Simulation summary

[HSE06] NbLi₂OF₅ [Cm]: computed VBM–CBM gap = 6.10 eV
[mBEEF] SnMn₂ZnO₆ [R3]: computed VBM–CBM gap = 0.42 eV
[HSE12+SOC] GaInS₃ [Cmc2₁], (010) biaxial strain, ε = -0.75%: computed VBM–CBM gap = 3.21 eV [measured: unstrained GaInS3 (P61): band gap 2.73 eV (imaging spectroscopic ellipsometry)]
[r²SCAN+rVV10] C₂₆H₃₄N₄O₁₀ [P1̄]: computed VBM–CBM gap = 3.34 eV